Calculated properties

niobium indium carbide MAX phase [P6<sub>3</sub>/mmc, No. 194] was studied in rev-vdW-DF2, where its theoretical VBM–CBM gap equals 0.0 eV. Measurements on it find a band gap of 0 eV (a metal, no gap).
ordered Rb<sub>0.25</sub>K<sub>0.75</sub>Cl [Pm-3m] was studied in PET-OMAD-S (machine-learned potential), where its compression modulus equals 18 GPa. In experiments on Rb0.25K0.75Cl (alloy, rock salt, Fm-3m), the bulk modulus is 17.32 GPa (300 K, adiabatic, from single-crystal constants, resonance).
BaAlGeH [P3m1, No. 156] was studied in r2SCANh, where its net magnetic moment μ equals 0.0 μB per atom.
Ca<sub>2</sub>ZnN<sub>2</sub> [I4/mmm, No. 139] was studied in GW (G0W0 from PBE), where its theoretical direct gap E<sub>g</sub>,dir equals 1.990 eV. In the lab, it shows a smallest direct gap of 1.9 eV (crystalline Ca2ZnN2, powder).
Within PBEsol, GeSiO<sub>4</sub> [Cmmm, No. 65] (+2% [100] uniaxial strain) is found to have an ε<sub>s</sub> of 13.
Within GW (G0W0 from PBE), B1 rubidium iodide is found to have a theoretical VBM–CBM gap of 6.2 eV. Experiment gives RbI (Fm-3m) a band gap of 6.0 eV (rocksalt, 80 K, direct, Γ15(3/2)-Γ1 interband threshold, optical absorption).
Within r2SCAN+rVV10, MgInN [P-3m1, No. 164] is found to have an atomic volume of 17 Å³/atom.
NbSiC [P4/nmm, No. 129] was studied in PBEsol, where its lowest q = 0 optical phonon frequency ν<sub>opt</sub> (minus sign if imaginary) equals 128.1 1/cm.
Within PET-OMat-S (machine-learned potential), antifluorite rubidium sulphide [Fm-3m, No. 225] is found to have an atomic volume of 40 Å³/atom. Measurements on it find a volume of 37.31 Å³/atom (diffraction).
Within HSE06, Br<sub>5</sub>Cl [C2, No. 5] is found to have a theoretical VBM–CBM gap of 2.1 eV.
Sc<sub>3</sub>Be<sub>4</sub>Ge<sub>4</sub> [P-3m1, No. 164] was studied in r2SCAN, where its net magnetic moment μ equals 0.0 μB per atom.
B<sub>2</sub>AsSb [P-4m2, No. 115] was studied in PBE+D3(BJ), where its atomic volume equals 16 Å³/atom.
ScInAlN3 [P3m1] was studied in GW (G0W0 from PBEsol), where its theoretical direct gap E<sub>g</sub>,dir equals 3.582 eV.
Within r2SCAN+D4, GaICl<sub>4</sub> [C2/c, No. 15] is found to have an atomic volume of 32 Å³/atom.
Within r2SCAN+rVV10, As<sub>3</sub>S<sub>6</sub>I [P-1, No. 2] is found to have a theoretical density of 3.17 g/cm3, a ΔE vs. competing phases of 100 meV per atom and an E<sub>coh</sub> per atom of 2.95 eV/atom.
CdHg2Se3 [P3m1] was studied in PBE, where its theoretical VBM–CBM gap equals 0.0 eV.
Within HSE06, Cs2SeBr6 [Fm-3m] is found to have a theoretical E<sub>g</sub> (direct) of 2.69 eV.
Li<sub>8</sub>CeC [P4/nmm, No. 129] was studied in r2SCAN, where its theoretical VBM–CBM gap equals 0.0 eV.
LiAg<sub>2</sub>BiNiO<sub>5</sub> [Cmcm, No. 63] was studied in r2SCAN+U, where its net magnetic moment μ equals 0.0 μB per atom.
Li<sub>2</sub>MoNF<sub>5</sub> [P-1, No. 2] (transition: Néel) was studied in r2SCAN linear response, where its θ<sub>CW</sub> (linear response) equals -467 K.
TlLaMnO4 [P4/nmm] was studied in r2SCAN, where its theoretical density equals 7.28 g/cm3, its E<sub>coh</sub> per atom equals 5.18 eV/atom and its electronic density of states at the Fermi level N(E<sub>F</sub>) equals 0.01 per eV per atom.
A substitutional zinc impurity at the indium site (Zn<sub>In</sub>) in InLiO [P4/mmm, No. 123] (at a (001) biaxial strain of -1.5% (ordered structure's axes), site fraction 1/8) was studied in PBEsol, where its N(E) within ~0.4 eV of E<sub>F</sub> equals 0.172 states/eV per atom.
GeO<sub>2</sub> (germania) [Cmcm, No. 63] was studied in HSE06, where its theoretical VBM–CBM gap equals 3.3 eV. As measured, GeO2 (rutile, P42/mnm) has a band gap of 4.68 eV.
Within r2SCAN+rVV10, TaO<sub>2</sub>I [Cmcm, No. 63] is found to have a frequency of the softest optical mode at the Brillouin-zone center of 37 1/cm and a maximum zone-center phonon frequency with LO-TO splitting of 806 1/cm.
Within r2SCAN, NaLi(BF<sub>4</sub>)<sub>2</sub> [I-4, No. 82] is found to have a theoretical E<sub>g</sub> (direct) of 9.41 eV.
Within PBEsol, fluorite-type PtSn<sub>2</sub> is found to have an ω<sub>log</sub> of 9.3 meV and an electron–phonon coupling constant times mean square phonon energy of 46 meV².
MgZn<sub>3</sub>O<sub>4</sub> [P1, No. 1] (Cm site ordering, fraction of unlike pairs = 42%) was studied in PBEsol, where its theoretical VBM–CBM gap equals 1.2 eV. Experimentally, Mg0.25Zn0.75O (alloy, wurtzite, P63mc) has a band gap of 3.8 eV (film, 300 K, optical absorption).
Within r2SCAN, BAl<sub>2</sub>As<sub>2</sub>Sb [I-4m2, No. 119] is found to have an E<sub>form</sub> of -0.1 eV/atom.
Within PBE, CsCr<sub>2</sub>F<sub>6</sub> [Fd-3m, No. 227] is found to have a theoretical VBM–CBM gap of 0.0 eV.
Si<sub>2</sub>Se<sub>3</sub>Cl<sub>2</sub> [Imm2, No. 44] was studied in r2SCAN+D4, where its theoretical VBM–CBM gap equals 2.0 eV.
Within AM05, zincblende mercuric selenide [F-43m, No. 216] (remark: doubtful) is found to have a longitudinal sound velocity v<sub>l</sub> (polycrystalline) of 2.928 km s⁻¹, a S-wave velocity of the polycrystalline material of 1.230 km s⁻¹ and a θ<sub>D</sub> from the mean sound velocity of 133.0 K. Measurements on it find a Debye temperature of 151 K (zincblende, from elastic constants, low-temperature limit).
Cs<sub>2</sub>Ra<sub>2</sub>SnTe [P2<sub>1</sub>/m, No. 11] was studied in r2SCAN, where its theoretical density equals 5.19 g/cm3, its ΔE vs. competing phases equals 42 meV per atom and its E<sub>coh</sub> per atom equals 2.53 eV/atom.